First-principles data

Crystal; Space group; Theory; Incompressibility [GPa]; expt.
BiMg2InO6; R3, no. 146; r2SCAN; 147; -
Hf6C5O; C2/m, no. 12; r2SCAN; 242; -
fcc copper; -; revPBE; 129; bulk modulus = 137.1 GPa (300 K, ultrasonic pulse-echo)
C54 titanium disilicide; -; r2SCAN; 149; bulk modulus = 148.9 GPa (single crystal, Hill average of Nakamura's measured elastic constants)
CaLaRhAu; Amm2, no. 38; r2SCAN; 67; -
V2NbFe; Fm-3m, no. 225; HISS; 207; -
trigonal lithium niobate; -; PET-OMAD-S (machine-learned potential); 110; bulk modulus = 112 GPa
H2S (hydrogen sulfide); Pbcm, no. 57; r2SCAN+rVV10; 8; -
GaAl3N3P; Cm, no. 8; PET-MAD-S 1.6 (machine-learned potential); 156; -
TiMo; Fd-3m, no. 227; HSE06; 193; -
Ba2Ca2Sb2F; I4/mmm; r2SCAN+rVV10; 40; -
Zr2In5; P4/mbm, no. 127; r2SCAN; 78; -
Hg2Be3S4Se; R3m, no. 160; PET-OMat-S (machine-learned potential); 63; -
Ca2SnO4 (calcium orthostannate); Pbam, no. 55; r2SCAN; 132; bulk modulus = 125 GPa (orthorhombic Pb2PtO4-type, 300 K, high-pressure synchrotron powder XRD)
Cu2CdSiSe4; I-42m, no. 121; PET-OMat-S+D3(BJ) (machine-learned potential); 68; -
wurtzite cadmium sulfide; -; r2SCAN+rVV10; 63; bulk modulus = 62.7 GPa (wurtzite)